Simulation summary

PBEsol+DMFT run on tetragonal Mn₃Fe₃Co₂Ni₂ (No. 99) finished: electronic specific heat coefficient = 118.7 mJ/(mol K²)
PBEsol+DMFT run on hexagonal vanadium digermanide (VGe2) (No. 180) finished: electronic specific heat coefficient = 8.193 mJ/(mol K²)
r²SCAN run on orthorhombic YPO (No. 62) finished: convex hull distance ΔE_hull = 90 meV atom⁻¹, cohesive energy of the solid = 5.95 eV/atom, DOS(EF) = 0.002 per eV per atom, γ_bare = 0.012 mJ/(mol K²), density = 5.18 g/cm^3
r²SCAN run on tetragonal SnGe₂Si (No. 122) finished: constant-volume heat capacity at 50 K = 26.4 J/(mol K), constant-volume heat capacity at 100 K = 54.0 J/(mol K), constant-volume heat capacity at 200 K = 81.2 J/(mol K), constant-volume heat capacity at 298 K = 90.4 J/(mol K), constant-volume heat capacity at 600 K = 97.2 J/(mol K), constant-volume heat capacity at 1000 K = 98.8 J/(mol K)
r²SCAN run on Y2TiGe2 (P4/mbm) finished: convex hull distance ΔE_hull = 79 meV atom⁻¹, cohesive energy of the solid = 4.98 eV/atom, DOS(EF) = 0.44 per eV per atom, γ_bare = 5.15 mJ/(mol K²), density = 5.62 g/cm^3
r²SCAN run on hexagonal Rb₂ThSi₃O₉ (No. 176) finished: entropy of lattice vibrations at 50 K = 51 J/(mol K), entropy of lattice vibrations at 100 K = 126 J/(mol K), entropy of lattice vibrations at 200 K = 249 J/(mol K), entropy of lattice vibrations at 298 K = 344 J/(mol K), entropy of lattice vibrations at 600 K = 555 J/(mol K), entropy of lattice vibrations at 1000 K = 730 J/(mol K)
r²SCAN run on hcp strontium (Sr) (No. 194) finished: 298.15 K entropy = 55.09 J/(mol K); vs experimental value: Sr (Fm-3m): standard entropy = 55 J/(mol K) (298.15 K, evaluated compilation)
r²SCAN run on orthorhombic LaTh₃N₄ (No. 65) finished: convex hull distance ΔE_hull = 8 meV atom⁻¹, cohesive energy of the solid = 6.82 eV/atom, DOS(EF) = 0.38 per eV per atom, γ_bare = 7.12 mJ/(mol K²), density = 10.53 g/cm^3, formation energy per atom including spin-orbit coupling = -1.704 eV/atom
r²SCAN run on rhombohedral FeNiCu₂ (No. 160) finished: convex hull distance ΔE_hull = 94 meV atom⁻¹, cohesive energy of the solid = 4.24 eV/atom, DOS(EF) = 0.56 per eV per atom, γ_bare = 5.28 mJ/(mol K²), density = 8.85 g/cm^3
r²SCAN run on tetragonal ScZn₂Ge (No. 123) finished: convex hull distance ΔE_hull = 37 meV atom⁻¹, cohesive energy of the solid = 3.15 eV/atom, DOS(EF) = 0.26 per eV per atom, γ_bare = 2.44 mJ/(mol K²), density = 6.32 g/cm^3
r²SCAN run on orthorhombic Sr₂Pt₂Al (No. 71) finished: convex hull distance ΔE_hull = 28 meV atom⁻¹, cohesive energy of the solid = 4.65 eV/atom, DOS(EF) = 0.38 per eV per atom, γ_bare = 4.50 mJ/(mol K²), density = 8.23 g/cm^3, formation energy per atom including spin-orbit coupling = -0.915 eV/atom
r²SCAN run on monoclinic PrRuSi₂ (No. 11) finished: constant-volume heat capacity at 50 K = 19.2 J/(mol K), constant-volume heat capacity at 100 K = 48.8 J/(mol K), constant-volume heat capacity at 200 K = 78.8 J/(mol K), constant-volume heat capacity at 298 K = 89.2 J/(mol K), constant-volume heat capacity at 600 K = 96.8 J/(mol K), constant-volume heat capacity at 1000 K = 98.8 J/(mol K)
r²SCAN run on tetragonal Ca₃Ag₂Ga (No. 123) finished: convex hull distance ΔE_hull = 40 meV atom⁻¹, cohesive energy of the solid = 2.81 eV/atom, DOS(EF) = 0.62 per eV per atom, γ_bare = 8.76 mJ/(mol K²), density = 4.53 g/cm^3
r²SCAN run on orthorhombic HoWB₄ (No. 55) finished: entropy of lattice vibrations at 50 K = 4.8 J/(mol K), entropy of lattice vibrations at 100 K = 21.0 J/(mol K), entropy of lattice vibrations at 200 K = 57.0 J/(mol K), entropy of lattice vibrations at 298 K = 90.6 J/(mol K), entropy of lattice vibrations at 600 K = 172.2 J/(mol K), entropy of lattice vibrations at 1000 K = 243.0 J/(mol K)
r²SCAN run on tetragonal CaY₂Zn (No. 123) finished: convex hull distance ΔE_hull = 72 meV atom⁻¹, cohesive energy of the solid = 3.08 eV/atom, DOS(EF) = 0.53 per eV per atom, γ_bare = 4.96 mJ/(mol K²), density = 3.88 g/cm^3
r²SCAN run on tetragonal Ca₂Pt₇AlSi₃ (No. 119) finished: convex hull distance ΔE_hull = 44 meV atom⁻¹, cohesive energy of the solid = 5.72 eV/atom, DOS(EF) = 0.22 per eV per atom, γ_bare = 6.8 mJ/(mol K²), density = 11.65 g/cm^3, formation energy per atom including spin-orbit coupling = -0.952 eV/atom
r²SCAN run on hexagonal Zr₃Rh₂PtZn₃ (No. 189) finished: convex hull distance ΔE_hull = 44 meV atom⁻¹, cohesive energy of the solid = 4.98 eV/atom, DOS(EF) = 0.70 per eV per atom, γ_bare = 14.85 mJ/(mol K²), density = 9.47 g/cm^3, formation energy per atom including spin-orbit coupling = -0.746 eV/atom
r²SCAN run on orthorhombic HoCoGe (No. 62) finished: entropy of lattice vibrations at 50 K = 10.5 J/(mol K), entropy of lattice vibrations at 100 K = 36.6 J/(mol K), entropy of lattice vibrations at 200 K = 78.6 J/(mol K), entropy of lattice vibrations at 298 K = 106.5 J/(mol K), entropy of lattice vibrations at 600 K = 157.5 J/(mol K), entropy of lattice vibrations at 1000 K = 195.6 J/(mol K)
PBEsol+DMFT run on C12H12Br4CuN2 (P-1), on the lattice of C12H12Cl4CuN2 finished: electronic specific heat coefficient = 8.43 mJ/(mol K²)
r2SCAN+rVV10 run on trigonal WMoTe₂Se₂ (No. 156) finished: constant-volume heat capacity at 50 K = 39.6 J/(mol K), constant-volume heat capacity at 100 K = 91.8 J/(mol K), constant-volume heat capacity at 200 K = 130.2 J/(mol K), constant-volume heat capacity at 298 K = 140.4 J/(mol K), constant-volume heat capacity at 600 K = 147.0 J/(mol K), constant-volume heat capacity at 1000 K = 148.8 J/(mol K)
r²SCAN run on tetragonal TaV₂Ga (No. 123) finished: convex hull distance ΔE_hull = 59 meV atom⁻¹, cohesive energy of the solid = 5.25 eV/atom, DOS(EF) = 0.50 per eV per atom, γ_bare = 4.76 mJ/(mol K²), density = 9.62 g/cm^3, formation energy per atom including spin-orbit coupling = -0.221 eV/atom
r²SCAN run on orthorhombic Ti₁₁PdP₈ (No. 55) finished: convex hull distance ΔE_hull = 7 meV atom⁻¹, cohesive energy of the solid = 5.37 eV/atom, DOS(EF) = 0.56 per eV per atom, γ_bare = 26.6 mJ/(mol K²), density = 4.86 g/cm^3
PBEsol+DMFT run on tetragonal Pd₆CuAs (No. 139) finished: electronic specific heat coefficient = 6.608 mJ/(mol K²)
r²SCAN run on rhombohedral Hf₂V₃Ga (No. 166) finished: convex hull distance ΔE_hull = 40 meV atom⁻¹, cohesive energy of the solid = 5.12 eV/atom, DOS(EF) = 1.11 per eV per atom, γ_bare = 15.60 mJ/(mol K²), density = 9.56 g/cm^3, formation energy per atom including spin-orbit coupling = -0.196 eV/atom
r²SCAN run on orthorhombic YSc₃ (No. 59) finished: convex hull distance ΔE_hull = 26 meV atom⁻¹, cohesive energy of the solid = 4.03 eV/atom, DOS(EF) = 0.86 per eV per atom, γ_bare = 8.16 mJ/(mol K²), density = 3.43 g/cm^3
r2SCAN, quasi-harmonic to first order, at constant pressure, with the electrons' part, if any run on orthorhombic NaGe₂N₃ (No. 36) finished: r2SCAN-calculated heat capacity Cp at 300 K = 107.4 J/(mol K)
r²SCAN run on La2Ni12P5 (P21/m) finished: convex hull distance ΔE_hull = 0.0 meV atom⁻¹, cohesive energy of the solid = 4.96 eV/atom, DOS(EF) = 0.67 per eV per atom, γ_bare = 30.2 mJ/(mol K²), density = 7.60 g/cm^3
PBEsol+DMFT run on monoclinic LaRhGe (No. 12) finished: electronic specific heat coefficient = 3.429 mJ/(mol K²)
r²SCAN run on tetragonal CoNi₉Sb₂ (No. 123) finished: convex hull distance ΔE_hull = 52 meV atom⁻¹, cohesive energy of the solid = 4.35 eV/atom, DOS(EF) = 0.94 per eV per atom, γ_bare = 26.5 mJ/(mol K²), density = 9.61 g/cm^3, formation energy per atom including spin-orbit coupling = -0.036 eV/atom
r²SCAN run on monoclinic CsAg₂P₆O₁₈ (No. 12) finished: convex hull distance ΔE_hull = 0.0 meV atom⁻¹, cohesive energy of the solid = 4.82 eV/atom, DOS(EF) = 0.06 per eV per atom, γ_bare = 4.0 mJ/(mol K²), density = 3.40 g/cm^3
r²SCAN run on triclinic Zn₂Ga₅Al₄ (No. 2) finished: convex hull distance ΔE_hull = 95 meV atom⁻¹, cohesive energy of the solid = 2.77 eV/atom, DOS(EF) = 0.35 per eV per atom, γ_bare = 9.1 mJ/(mol K²), density = 5.43 g/cm^3
r²SCAN run on hexagonal NdIr₅ (No. 191) (remark: 4f levels left out) finished: convex hull distance ΔE_hull = 91 meV atom⁻¹, DOS(EF) = 1.22 per eV per atom, γ_bare = 17.22 mJ/(mol K²), density = 17.43 g/cm^3, formation energy per atom including spin-orbit coupling = -0.333 eV/atom